First-principles data

## La3AuN [Cmcm]
GGA-PBEsol results
volume: 24.5 Å³ per atom

## SnVO2 [P-3]
r2SCAN+U+rVV10 results
volume: 16.6 Å³ per atom

## As1 Hg1 Sb1 [P3m1, trigonal]
HSE results
remark: doubtful: it relaxed to a cell whose proportions differ from the given one's by over 8%
volume: 27.4 Å³ per atom

## Bi3 O3 S1 [R-3, rhombohedral]
r²SCAN results
volume: 20.2 Å³ per atom

## OCl2 [I41/amd]
rVV10 results
volume: 20.7 Å³ per atom

## S1 Zr2 [Pnnm, orthorhombic]
r²SCAN results
volume: 18.7 Å³ per atom

## Co2 O7 V2 [C2/c, monoclinic]
PET-OMat-S (machine-learned potential) results
volume: 13.9 Å³ per atom
measured: Co2 O7 V2 (P21/c): volume = 11.71 Å³/atom (diffraction)

## Ca3DyAlTi3O12 [Pc]
B3LYP results
volume: 11.1 Å³ per atom

## Cu<sub>2</sub>Cd<sub>0.75</sub>Mn<sub>0.25</sub>SnS<sub>4</sub> [I-42m, tetragonal], random-alloy phase
r²SCAN results
volume: 21.0 Å³ per atom

## As1 Ge2 P2 Sb1 Zn2 [P1, triclinic], (001) in-plane biaxial strain of +2.4%
GGA-PBEsol results
volume: 22.7 Å³ per atom

## Al3 Ge2 Hf3 Pt1 [P-62m, hexagonal]
r²SCAN results
volume: 17.2 Å³ per atom

## Cd1 Co2 F8 Sr1 [Cmmm, orthorhombic]
r2SCAN+U results
volume: 14.3 Å³ per atom

## Fe4Ni5Pt3 [Cmm2]
r²SCAN results
volume: 12.4 Å³ per atom

## C2 Ga1 Hf4 Zn1 [P-6m2, hexagonal]
TPSS results
volume: 16.2 Å³ per atom

## BaSrAgGe3 [Fmmm]
r²SCAN results
volume: 26.7 Å³ per atom

## Al8 Ca1 Fe4 [I4/mmm, tetragonal]
r²SCAN results
volume: 14.8 Å³ per atom

## Ca2 In4 O7 S1 [R3m, rhombohedral]
r2SCAN+D3(BJ)-ATM results
volume: 14.9 Å³ per atom

## Nb6 V1 [R-3, rhombohedral]
GFN1-xTB (tight binding) results
volume: 17.4 Å³ per atom

## Br6 Rb2 U1 [Fm-3m, cubic], (001) in-plane biaxial strain of +3%
PET-OMat-S (machine-learned potential) results
volume: 40.5 Å³ per atom

## C<sub>14</sub>H<sub>14</sub>ClNO<sub>4</sub> [P-1, triclinic]
r2SCAN+rVV10 results
volume: 9.2 Å³ per atom

## Al5 W1 [P6<sub>3</sub>22, hexagonal]
GGA-PBEsol results
volume: 15.1 Å³ per atom

## As2 Cs4 Na1 Rb1 [Amm2, orthorhombic]
GGA-PBEsol results
volume: 41.5 Å³ per atom

## Na2Ga2OSe3 [C2]
PET-OMat-S (machine-learned potential) results
volume: 23.3 Å³ per atom

## Cd1 S2 Sn1 [P4/mmm, tetragonal]
HSEsol results
volume: 21.5 Å³ per atom